DFT results

At the DFT (r2SCAN) level, Ta₅Nb₇ (Cmmm, orthorhombic) shows an energy above the convex hull of 3 meV/atom, an atomisation energy per atom of 7.07 eV per atom, a D(EF) of 1.35 per eV per atom, a band value of the electronic specific heat coefficient of 38.2 mJ/(mol K²), a crystallographic density Dx of 11.94 g/cc and a formation energy per atom including spin-orbit coupling of -0.004 eV per atom.
According to PBEsol+DMFT, MoPt₄ (I4/m, tetragonal) has a γ of 10.200 mJ/(mol K²).
According to DFT (r2SCAN), CdPdF₆ (R3̄, rhombohedral) has a vibrational entropy S_vib at T = 50 K of 24.8 J/(mol K), a vibrational entropy S_vib at T = 100 K of 67.2 J/(mol K), a vibrational entropy S_vib at T = 200 K of 145.6 J/(mol K), a vibrational entropy S_vib at T = 298 K of 206.4 J/(mol K), a vibrational entropy S_vib at T = 600 K of 331.2 J/(mol K) and a vibrational entropy S_vib at T = 1000 K of 429.6 J/(mol K).
At the r2SCAN+U level, Mg3ZnV8O16 (C2) shows a vibrational entropy S_vib at T = 50 K of 11 J/(mol K), a vibrational entropy S_vib at T = 100 K of 70 J/(mol K), a vibrational entropy S_vib at T = 200 K of 249 J/(mol K), a vibrational entropy S_vib at T = 298 K of 428 J/(mol K), a vibrational entropy S_vib at T = 600 K of 840 J/(mol K) and a vibrational entropy S_vib at T = 1000 K of 1179 J/(mol K).
Experiment gives CaSiO3 (β, wollastonite, triclinic, P-1) a heat capacity of 85.24 J/(mol K) (298 K). At the DFT (r2SCAN) level, pseudowollastonite (calcium metasilicate) (CaSiO3) (C2/c, monoclinic) shows a CV,m at 50 K of 12.5 J/(mol K), a CV,m at 100 K of 36.5 J/(mol K), a CV,m at 200 K of 68.0 J/(mol K), a CV,m at 298 K of 85.5 J/(mol K), a CV,m at 600 K of 110.0 J/(mol K) and a CV,m at 1000 K of 118.5 J/(mol K).
At the PBEsol+DMFT at 600 K with a fixed double counting level, Y₁₂Co₆Ag (Im3̄, cubic) shows a magnetic-ion contribution to the states at the poorer edge of the DMFT gap (0 if there is no gap or a wide band sets it) of 0.00 % and an electronic heat capacity coefficient by DMFT of 47.9 mJ/(mol K²).
According to PBEsol+DMFT, the (110) surface of filled Re3B-type V₃PN (5.9 Å slab) has a γ of 16.380 mJ/(mol K²).
Measurements on ThGe (Fm-3m) find a density of 9.17 g/cm³ (NaCl type, X-ray). At the DFT (r2SCAN) level, ThGe (Fm3̄m, cubic) shows an energy above the convex hull of 0.0 meV/atom, an atomisation energy per atom of 5.82 eV per atom, a D(EF) of 0.24 per eV per atom, a band value of the electronic specific heat coefficient of 1.10 mJ/(mol K²), a crystallographic density Dx of 8.95 g/cc and a formation energy per atom including spin-orbit coupling of -0.926 eV per atom.
According to DFT (r2SCAN), Rh2VSn (I4/mmm) has an energy above the convex hull of 0.0 meV/atom, an atomisation energy per atom of 5.19 eV per atom, a D(EF) of 0.37 per eV per atom, a band value of the electronic specific heat coefficient of 3.44 mJ/(mol K²), a crystallographic density Dx of 10.23 g/cc and a formation energy per atom including spin-orbit coupling of -0.485 eV per atom.
In experiments on ZrSiO4 (I41/amd), the linear thermal expansion coefficient is 4.1 10⁻⁶/K (zircon, 293 to 873 K, natural mineral sand), the Grüneisen parameter is 0.99 (zircon, from thermal expansion, bulk modulus and specific heat, from elastic constants), the bulk modulus is 234 GPa (zircon, single crystal, 298 K, assumed K' of 4; data considered anomalous, high-pressure X-ray diffraction) and the heat capacity is 98.4 J/(mol K) (zircon, 298 K). At the first-order quasi-harmonic phonons in HSE06 (with r2SCAN's k-mesh correction) level, ZrSiO4 (I41/amd) shows an average linear thermal expansion coefficient at 300 K (HSE06) of 2.9 ppm/K, a HSE06 mean CLTE, 300 K to 1000 K of 4.0 ppm/K, an average Grüneisen parameter at 300 K (HSE06) of 0.76, a (∂P/∂T)_V at 300 K (HSE06) of 1.90 MPa/K, a B_Reuss at 300 K from HSE06 of 216.5 GPa and a heat capacity at constant pressure at 300 K by HSE06 of 99.6 J/(mol K).
According to PBEsol+DMFT, TaNbSi₃C₅ (P3m1, trigonal) (external pressure of 3 GPa) has a γ of 10.40 mJ/(mol K²).
According to DFT (r2SCAN), YInAl (P6̄m2, hexagonal) has an energy above the convex hull of 56 meV/atom, an atomisation energy per atom of 3.90 eV per atom, a D(EF) of 0.38 per eV per atom, a band value of the electronic specific heat coefficient of 2.70 mJ/(mol K²) and a crystallographic density Dx of 5.56 g/cc.
At the DFT (r2SCAN) level, MgBe2Se3 (Cc) shows a CV,m at 50 K of 28.8 J/(mol K), a CV,m at 100 K of 64.8 J/(mol K), a CV,m at 200 K of 107.4 J/(mol K), a CV,m at 298 K of 126.6 J/(mol K), a CV,m at 600 K of 142.8 J/(mol K) and a CV,m at 1000 K of 147.0 J/(mol K).
At the DFT (r2SCAN) level, La₆Pt₅Au (C2/m, monoclinic) shows an energy above the convex hull of 27 meV/atom, an atomisation energy per atom of 5.80 eV per atom, a D(EF) of 0.51 per eV per atom, a band value of the electronic specific heat coefficient of 14.4 mJ/(mol K²), a crystallographic density Dx of 10.08 g/cc and a formation energy per atom including spin-orbit coupling of -1.138 eV per atom.
As measured, CuCl (F-43m) has a standard entropy of 86.2 J/(mol K) (298.15 K, evaluated compilation). According to DFT (r2SCAN), cuprous chloride-IV (CuCl) has a vibrational entropy S_vib at T = 50 K of 11.0 J/(mol K), a vibrational entropy S_vib at T = 100 K of 29.6 J/(mol K), a vibrational entropy S_vib at T = 200 K of 57.8 J/(mol K), a vibrational entropy S_vib at T = 298 K of 76.2 J/(mol K), a vibrational entropy S_vib at T = 600 K of 110.2 J/(mol K) and a vibrational entropy S_vib at T = 1000 K of 135.6 J/(mol K).
At the DFT (r2SCAN) level, Nb₁₁Ru (Immm, orthorhombic) shows an energy above the convex hull of 6 meV/atom, an atomisation energy per atom of 6.51 eV per atom, a D(EF) of 1.05 per eV per atom, a band value of the electronic specific heat coefficient of 29.8 mJ/(mol K²) and a crystallographic density Dx of 8.86 g/cc.
At the PBEsol+DMFT level, LuTi2InC (P4/mmm) shows a γ of 10.930 mJ/(mol K²).
According to r2SCAN+rVV10, Y₆Si₂Te₃Se (C2/m, monoclinic) has an energy above the convex hull of 11 meV/atom, an atomisation energy per atom of 5.35 eV per atom, a D(EF) of 0.35 per eV per atom, a band value of the electronic specific heat coefficient of 9.7 mJ/(mol K²), a crystallographic density Dx of 5.42 g/cc and a formation energy per atom including spin-orbit coupling of -1.524 eV per atom.
According to DFT (r2SCAN), CaMg2Zn6 (Immm) has an energy above the convex hull of 106 meV/atom, an atomisation energy per atom of 1.72 eV per atom, a D(EF) of 0.33 per eV per atom, a band value of the electronic specific heat coefficient of 6.93 mJ/(mol K²) and a crystallographic density Dx of 4.84 g/cc.
According to DFT (r2SCAN), CaPtIn₃ (I4mm, tetragonal) has an energy above the convex hull of 93 meV/atom, an atomisation energy per atom of 3.59 eV per atom, a D(EF) of 0.47 per eV per atom, a band value of the electronic specific heat coefficient of 5.55 mJ/(mol K²), a crystallographic density Dx of 7.86 g/cc and a formation energy per atom including spin-orbit coupling of -0.585 eV per atom.
At the r2SCAN+rVV10 level, Ba₃Ag₄Bi₄ (Immm, orthorhombic) shows an energy above the convex hull of 17 meV/atom, an atomisation energy per atom of 3.32 eV per atom, a D(EF) of 0.16 per eV per atom, a band value of the electronic specific heat coefficient of 4.1 mJ/(mol K²), a crystallographic density Dx of 8.55 g/cc and a formation energy per atom including spin-orbit coupling of -0.626 eV per atom.
According to PBEsol+DMFT, Rh₃Al₅ (Fmm2, orthorhombic) has a γ of 7.344 mJ/(mol K²).
According to a learned potential, harmonic, on a structure that the potential relaxed and DFT didn't, Ga2SiS (I-42d) has an edge ratio ν_high/ν_low of the lowest-lying vibrational band gap predicted by an ML potential (1 for a gapless spectrum) of 1.17, a zero-point vibrational energy (ZPVE) from a machine-learning interatomic potential of 42.5 meV/atom and a S_vib (298 K, MLIP) of 113.2 J/(mol K).
According to DFT (r2SCAN), MnPdZn₂ (I4/mmm, tetragonal) has an energy above the convex hull of 0.0 meV/atom, an atomisation energy per atom of 2.94 eV per atom, a D(EF) of 0.32 per eV per atom, a band value of the electronic specific heat coefficient of 3.04 mJ/(mol K²) and a crystallographic density Dx of 8.54 g/cc.
At the PBEsol+DMFT level, BaVNiAs₂ (I4̄m2, tetragonal) (in the BaVNiP₂ lattice) shows a γ of 33.295 mJ/(mol K²).
According to DFT (r2SCAN), Sc₅Ni₄Ge₆ (Immm, orthorhombic) has an energy above the convex hull of 8 meV/atom, an atomisation energy per atom of 4.93 eV per atom, a D(EF) of 0.29 per eV per atom, a band value of the electronic specific heat coefficient of 10.3 mJ/(mol K²) and a crystallographic density Dx of 6.14 g/cc.
At the DFT (r2SCAN) level, CaCu₂F₉ (P321, trigonal) shows a CV,m at 50 K of 50 J/(mol K), a CV,m at 100 K of 124 J/(mol K), a CV,m at 200 K of 215 J/(mol K), a CV,m at 298 K of 253 J/(mol K), a CV,m at 600 K of 286 J/(mol K) and a CV,m at 1000 K of 294 J/(mol K).
At the DFT (r2SCAN) level, NiAs-type chromium monotelluride (CrTe) shows a mass-specific heat capacity at 300 K of 0.280 J g⁻¹ K⁻¹ and an electronic heat capacity of 0.6 J/(mol K).
According to r2SCAN+rVV10, La6As5Se (C2/m) has an energy above the convex hull of 0.0 meV/atom, an atomisation energy per atom of 5.56 eV per atom, a D(EF) of 0.21 per eV per atom, a band value of the electronic specific heat coefficient of 5.9 mJ/(mol K²) and a crystallographic density Dx of 6.10 g/cc.
According to DFT (r2SCAN), CrRh₂O₆ (P4₂/mnm, tetragonal) has an energy above the convex hull of 0.0 meV/atom, an atomisation energy per atom of 4.86 eV per atom, a D(EF) of 0.24 per eV per atom, a band value of the electronic specific heat coefficient of 5.04 mJ/(mol K²) and a crystallographic density Dx of 6.48 g/cc.
At the DFT (r2SCAN) level, Y₃Pt₂Al₉ (Immm, orthorhombic) shows an energy above the convex hull of 62 meV/atom, an atomisation energy per atom of 4.77 eV per atom, a D(EF) of 0.33 per eV per atom, a band value of the electronic specific heat coefficient of 10.9 mJ/(mol K²), a crystallographic density Dx of 5.72 g/cc and a formation energy per atom including spin-orbit coupling of -0.763 eV per atom.
According to DFT (r2SCAN), Sc₆Co₂Sn (Immm, orthorhombic) has an energy above the convex hull of 17 meV/atom, an atomisation energy per atom of 4.44 eV per atom, a D(EF) of 0.55 per eV per atom, a band value of the electronic specific heat coefficient of 11.70 mJ/(mol K²), a crystallographic density Dx of 4.63 g/cc and a formation energy per atom including spin-orbit coupling of -0.346 eV per atom.